DFT results

1. TeSe2 (R-3m), (10-110) surface, ending in Se over Te: r²SCAN+rVV10 surface energy per unit area 0.30 J/m2
2. Nb3O7F (Cmmm): r2SCAN meta-GGA calculated bandgap energy 2.06 eV [measured: band gap 3.39 eV (powder, UV-Vis diffuse reflectance)]
3. Ti3Mo (Fm-3m): DFT (PBEsol) N(E) within ~0.4 eV of E$_{F}$ 1.649 states/eV per atom, spin polarization ratio near the Fermi energy 5.89 %, largest single-site spin moment (m$_{max}$) 0.747 μB
4. Cd$_{3}$ZnO$_{4}$ (#31), Cl replacing O, on the 4b lattice site at 0.23, 0.68, 0.6: HSE06 hybrid DFT (remark: further charges may be stable) ε(+/0) − E$_{v}$ 1.29 eV, donor ionization energy (+/0) 0.01 eV
5. magnesium metasilicate perovskite: r2SCAN meta-GGA max. polar LO freq. 945 cm-1
6. CsCl-type PdIn, +1.6% strain along [110], no Poisson relaxation: HSE06 hybrid DFT lowest Γ-point phonon frequency excluding acoustic modes (imaginary reported as negative) 125.3 cm-1
7. Sc$_{3}$HfPd$_{4}$ (#166): r2SCAN meta-GGA avg. Bader charge (Sc) 1.60 e, avg. Bader charge (Hf) 1.67 e, avg. Bader charge (Pd) -1.62 e
8. Cu4IBr2Cl (I-42m): r2SCAN meta-GGA m$_{e}$* (DOS) 0.21 m0, effective density of states in the conduction band at 300 K 2.5e+18 cm^-3, energy distance from the lowest conduction band to the next 2.12 eV, effective hole mass 1.4 m0, density of states effective mass of holes 3.4 m0, effective valence band density of states (300 K) 1.6e+20 cm^-3
9. B1 potassium fluoride: DFT (PBE) (remark: of the electrons alone, at long wavelengths) refr. index 1.40, Δn 0.000 [measured: refractive index 1.361 (B1, at 578 nm)]
10. ZnIn$_{2}$Se$_{3}$S (#1): r2SCAN meta-GGA implicit (volume expansion) part of the temperature derivative of the energy gap at 300 K -0.03 meV/K, lattice expansion contribution to the zero-point renormalization of the band gap -2 meV, implicit (lattice dilation) shift of E$_{g}$ at 300 K from its static-lattice value -8 meV
11. Ti$_{2}$AlN MAX phase, +1.6% [0001] uniaxial strain: BEEF-vdW calculated bandgap energy 0.00 eV [measured: unstrained Ti2AlN (MAX phase, P63/mmc): band gap 0 eV (a metal, no gap)]
12. AgNb2F12 (P-1): r²SCAN+rVV10 and HSE06 electronic part of the relative permittivity (ε$_{el}$) 2.44, ionic part of the relative permittivity 3.83, refr. index 1.56, Δn 0.086, reflectivity below the band gap 0.048, electronic contribution to the polarizability 16.2 Å³ per formula unit
13. PtAl$_{2}$V$_{2}$Te$_{7}$ (#164): r²SCAN+rVV10 shear modulus of elasticity 19 GPa, Young's modulus 48 GPa
14. Sr5(PO4)3F (P63/m), at 300 K: r2SCAN meta-GGA median MFP of heat-carrying phonons 19 nm, median heat-carrier speed 3.0 km/s, median phonon scattering time for heat-carrying modes 6.4 ps
15. GdTi$_{4}$Fe$_{5}$ (#123): r2SCAN meta-GGA magnetic moment 0.24 μB/atom
16. Rb$_{2}$ZrTeS$_{2}$ (#63): HSE06 hybrid DFT calculated minimum direct band gap 1.96 eV, calculated band gap including spin-orbit coupling 1.91 eV, calculated smallest direct gap including spin–orbit coupling (SOC) 1.91 eV
17. scheelite-type hafnium germanate: r2SCAN meta-GGA calculated bandgap energy 5.00 eV
18. WZnAl$_{2}$ (#119), Zr replacing W, 1 in every 9 substituted: vdW-DF3-opt1 substitutional energy -0.58 eV
19. Ba$_{3}$SrMg$_{3}$ (#65): r2SCAN meta-GGA bare plasma frequency ω$_{pl}$ 2.16 eV, Fermi velocity v$_{F}$ (rms) 3.30 ×10⁵ m/s, interconnect figure of merit ρλ 36.9 ×10⁻¹⁶ Ω m², smallest intraband plasma frequency 1.99 eV, Drude plasma energy (maximum over directions) 2.37 eV, ρ$_{0λ}$ along the best axis 31.4 ×10⁻¹⁶ Ω m²
20. SrMn$_{4}$O$_{8}$ (#12): r²SCAN+U distance to the convex hull 28 meV atom⁻¹, density ρ 3.99 g/cm^3
21. C$_{6}$H$_{5}$IO (#14): r²SCAN+rVV10 density ρ 2.51 g/cm^3
22. Mg$_{3}$PtCu$_{2}$ (#164): r2SCAN meta-GGA density of states at the Fermi level 0.31 per eV per atom
23. germanium-selenium-sulfur glass (29 at.% Ge, 66 at.% Se and 5 at.% S): r²SCAN with HSE06's shift (remark: a learned potential made the glass) refractive index at 1550 nm 2.401
24. Si$_{20.7}$Sr$_{16.4}$La$_{2}$O$_{60.9}$ glass: a learned potential density ρ 3.586 g/cm^3, atomic density 66.040 atoms/nm³, ⟨CN_cation⟩ 5.385
25. PbAlO(BO$_{3}$) (#62): rev-vdW-DF2 elastic modulus C$_{33}$ 152 GPa, elastic modulus C$_{44}$ 88.6 GPa, elastic modulus C$_{66}$ 55.4 GPa
26. MnFeSn (Pnma), -2.4% biaxial strain in the (001) plane: PBEsol+DMFT largest paramagnetic-state d-shell local moment at long times 2.772 μB, maximum equal-time d-shell moment 3.115 μB
27. C$_{16}$H$_{10}$N$_{4}$ (#5): r²SCAN with spin–orbit coupling r²SCAN bandgap including SOC 2.47 eV
28. InB4N5 (Imm2): GFN1-xTB (tight binding) (remark: doubtful: it relaxed to a cell whose proportions differ from the given one's by over 8%) lowest Γ-point phonon frequency excluding acoustic modes (imaginary reported as negative) -418.0 cm-1
29. trisodium antimonate (#13), free carriers (electrons): r²SCAN with spin–orbit coupling absolute Seebeck coefficient S(T = 300 K) at doping level N = 1e+18 cm⁻³ -378 μV K⁻¹, absolute Seebeck coefficient S(T = 300 K) at doping level N = 1e+19 cm⁻³ -190 μV K⁻¹, absolute Seebeck coefficient S(T = 300 K) at doping level N = 1e+20 cm⁻³ -57 μV K⁻¹
30. Ti$_{5}$VCrBi (#25): r2SCAN meta-GGA density ρ 6.61 g/cm^3, E$_{hull}$ (compound itself excluded from the hull) 88 meV atom⁻¹, cohesion energy 4.25 eV/atom, D(E$_{F}$) 0.81 per eV per atom
31. Ag2CuMnO4 (P2/m): r²SCAN+U formation enthalpy -1.03 eV/atom
32. Al replacing Si at the interface between Si(001) and SiO$_{2}$, model with interface roughness, incorporated dose: 1.69x10^14 at/cm2: HSE06 hybrid DFT (remark: a nearly equal site gives another shift; an idealized interface; this method failed its lab check) ΔE$_{seg}$ (bulk Si → interface) -0.93 eV